With r2SCAN meta-GGA, we obtain for Hf<sub>5</sub>TiIn<sub>4</sub> in P4/mmm a Hf–Ti nearest-neighbor distance of 3.01 Å, a nearest-neighbour spacing d(Hf–Hf) of 3.09 Å and a nearest-neighbour spacing d(In–In) of 3.09 Å.

With HSE06 hybrid DFT, we obtain for CdTe in Pnma a calculated minimum direct energy gap of 1.20 eV, a calculated energy gap including spin-orbit interaction of 0.97 eV and a calculated minimum vertical band gap in the presence of SOC of 0.97 eV. In the lab, CdTe (F-43m) shows a band gap of 1.44 eV. In the lab, CdTe (β, F-43m) shows a band gap of 1.44 eV (300 K).

With r2SCAN meta-GGA, we obtain for the (001) surface of Hf<sub>3</sub>B<sub>4</sub> in Immm (Hf-terminated, with B beneath) a vacuum work function of 3.86 eV.

Calculations on Ga<sub>4</sub>SnSb<sub>2</sub>Se in I-42m with PET-OMAD-S (machine-learned potential) yield a G<sub>H</sub> of 24.91 GPa, a Young's modulus E in the Hill approximation of 63.44 GPa, an elastic stiffness constant C<sub>11</sub> of 69.33 GPa, an elastic stiffness constant C<sub>12</sub> of 36.80 GPa, an elastic stiffness constant C<sub>13</sub> of 35.03 GPa and an elastic stiffness constant C<sub>33</sub> of 67.23 GPa.